Simulation summary

r²SCAN shifted to the HSE06 gap gives CuMg2Ba2P3 (P63/mmc, no. 194) a n_∞ of 2.89, an ion-clamped dielectric constant of 8.35, a refractive index at 589 nm of 3.66, an optical birefringence (λ → ∞) of 0.133, a Δn(589 nm) of 0.433 and a direct absorption edge (α = 1 μm⁻¹) of 1.81 eV.
HSE06 + SOC gives the GaAsP (P content 6.25%)–InAlAs (In content 6.25%) heterointerface on a (001) In0.0625Al0.9375As substrate a CBO (In0.0625Al0.9375As relative to GaAs0.9375P0.0625) of 0.184 eV, a VBO (GaAs0.9375P0.0625 relative to In0.0625Al0.9375As) of 0.540 eV, a calculated band gap of GaAs0.9375P0.0625 of 1.249 eV and a calculated band gap of In0.0625Al0.9375As of 1.973 eV.
DD-r²SCANH+SOC gives Bi4Ba3O9 (R32, no. 155) a calculated bandgap of 1.94 eV.
r²SCAN+U+rVV10 gives V2Cs5Cl12 (P-1, no. 2) a spin polarisation of the current of 100 %.
r²SCAN+rVV10 gives Tl2AsOF5 (I4mm, no. 107) a density-of-states mass of conduction electrons of 1.2 m₀, an effective density of states in the conduction band at 300 K of 3.2e+19 per cm³, a CB1–CB2 separation of 1.03 eV, an effective mass of a hole (m*_h) of 1.5 m₀, a hole density-of-states effective mass of 3.1 m₀ and a N_v at 300 K of 1.4e+20 per cm³.
Measurements on CdGeAs2 (I-42d) find a shear modulus of 28 GPa, a Young's modulus of 76.2 GPa, a Poisson's ratio of 0.315, a C11 of 94.5 GPa (tetragonal, single crystal, 298 K), a C12 of 59.6 GPa (chalcopyrite, single crystal, 290 K, ultrasonic wave velocity) and a C13 of 59.6 GPa (single crystal). vdW-DF-cx gives chalcopyrite CdGeAs2 a G (polycrystalline average) of 27.5 GPa, a Young's modulus of a randomly oriented polycrystal of 71.5 GPa, a Poisson's ratio of a randomly oriented polycrystal of 0.298, a stiffness matrix element C11 of 86.2 GPa, a stiffness matrix element C12 of 45.9 GPa and a stiffness matrix element C13 of 47.7 GPa.
r²SCAN+rVV10 with HSE06 band edges predicts that Br on Se's site in Ba3P2Se8 (P21/c) (site 4e at 0.12 0.55 0.15, in the growth that favours it most) has a formation energy (charge +1, Fermi level at VBM) of 0.45 eV, a formation energy (charge 0, Fermi level at VBM) of 1.53 eV and a formation energy (charge -1, Fermi level at VBM) of 2.73 eV.
r²SCAN+rVV10 predicts that MoYSi (P4/nmm, no. 129) has a ΔE_f of -0.59 eV per atom.
DFT (r2SCAN) gives SnCu4Sr2Sb3 (P-4m2, no. 115) an electronic DOS at the Fermi energy of 0.33 per eV per atom.
DFT (r2SCAN) predicts that Sr3InAlSn2 (Imm2) has a light transmittance τ_v of a 10 nm layer of 24 %, a width of the hyperbolic frequency range of 0.47 eV and a ⟨ε_2^inter⟩ (800–2500 nm) of 8.6.
DFT (PBEsol) predicts that Sc2AsS (R-3m, no. 166) has a shear modulus G of 65 GPa and a modulus of elasticity of 159 GPa.
DFT (r2SCAN) gives Sn7Ag2Ca6 (C2/m, no. 12) a stiffness coefficient c46 of -3.5 GPa.
r²SCAN+U gives Co2TeO6 (P42/mnm) (at 300 K) a frequency at which the normalised accumulated lattice thermal conductivity reaches 50% of 118 1/cm and a frequency at which the normalised accumulated lattice thermal conductivity reaches 90% of 251 1/cm.
r²SCAN+rVV10 with HSE06 band edges gives rock-salt NdN(100) on top of cubic Xe(111) (remark: 4f levels left out) a VBO (NdN relative to Xe) of 4.72 eV and a CBO (NdN relative to Xe) of -1.76 eV.
DFT (r2SCAN) predicts that Mo5W4 (I4/mmm, no. 139) has a ΔE_f of 0.00 eV per atom.
DFT (r2SCAN) gives Sn3Pd9Ca2 (Cmcm, no. 63) a calculated E_g (with SOC) of 0.00 eV.